First-principles data

[HSE06+D3(BJ)] rhombohedral In4Se3S (#160), Vac_In[0] defect (site 4 of 4), supercell of 32 atoms (remark: doubtful: the moment doesn't fit the electron count, so bands are partly filled on this k-mesh): calculated largest eigenvalue gap in the neighborhood of the Fermi level = 1.054 eV, calculated gap between the highest occupied and lowest unoccupied levels = 0.000 eV, total spin magnetic moment of the cell = 0.750 μB, largest single-site spin moment (m_max) = 0.315 μB
[r²SCAN+rVV10] monoclinic VSe4 (#15): V root mean square displacement (1D RMSD) at 298 K = 0.115 Å, Se root mean square displacement (1D RMSD) at 298 K = 0.135 Å
[r²SCAN] monoclinic LaFe3Al9 (#12): Al 3p PDOS per atom integrated over occupied states = 2.2, band center ε_3p − EF of occupied Al states = -3.95 eV
[r²SCAN] V2SiO7 (Pa-3): formation energy per atom = -2.58 eV per atom
[r²SCAN] tetragonal VIr4Ga3 (#139): lightness (L*) = 82, CIELAB a* = -1, yellowness (b*) = 3, chroma (C*ab) = 4
[r²SCAN+rVV10] monoclinic BaSn3S6 (#11): ΔE_hull = 64 meV atom⁻¹, cohesive energy of the solid = 3.99 eV per atom, ρ_calc = 4.66 g/cm^3, ΔHf (incl. SOC) = -0.878 eV per atom
[r²SCAN] monoclinic Nd(HF)(BF4)2F (#11): single-crystal elastic constant C11 = 58.2 GPa, single-crystal elastic constant C12 = 28.4 GPa, single-crystal elastic constant C13 = 31.6 GPa, single-crystal elastic constant C22 = 79.3 GPa, single-crystal elastic constant C23 = 43.4 GPa, single-crystal elastic constant C33 = 62.9 GPa
[r²SCAN] triclinic Li2CuW2O8 (#2): cell volume per atom = 10.7 A^3/atom [observed: volume = 10.64 Å³/atom (diffraction)]
[r²SCAN] tetragonal Sc12ZrAl3 (#123): number of electrons per f.u. not assigned to any atom = 0.57
[r²SCAN+rVV10] monoclinic BaSrAu (#12): cell volume per atom = 37.7 A^3/atom
[r²SCAN+rVV10] Ba2ZnN (Pnma): unscreened plasma frequency = 1.93 eV, root-mean-square Fermi velocity = 3.01 ×10⁵ m/s, resistivity–mean free path product (ρλ) = 41.8 ×10⁻¹⁶ Ω m², smallest principal plasma frequency = 1.72 eV, largest intraband plasma frequency = 2.09 eV, best-axis ρλ = 37.5 ×10⁻¹⁶ Ω m²
[PBEsol] tetragonal ZrCuIn5 (#123): wavenumber of the lowest-lying optical phonon at the Brillouin zone centre (negative if imaginary) = 64.58 1/cm, basal-plane ρe-ph at 300 K = 31.98 μΩ·cm, e-ph resistivity at 300 K (I ∥ c) = 47.90 μΩ·cm, λep = 0.685, electron mean free path at 300 K = 4.913 nm
[HSE06] tetragonal Nb2Co2SiGe (#115), +2.4% [001] uniaxial strain, lateral dimensions fixed (remark: doubtful): conduction-band effective mass = 1.35 mₑ
[HSE06] orthorhombic RbKAu2Se2 (#38): calculated electronic band gap = 2.69 eV
[r²SCAN+rVV10 and r²SCAN] monoclinic Bi4Te3Se3 (#8): Frohlich constant for electrons = 0.365, polaron binding energy E_pol (electron) = 6.1 meV, conduction-band polaron mass = 0.14 mₑ, Fröhlich α (holes) = 0.443, hole polaron binding energy = 7.5 meV, effective mass of the hole polaron = 0.22 mₑ
[r²SCAN] monoclinic Nb9O21(AsO4) (#5), (100)-oriented surface: surface energy σ = 0.94 J m-2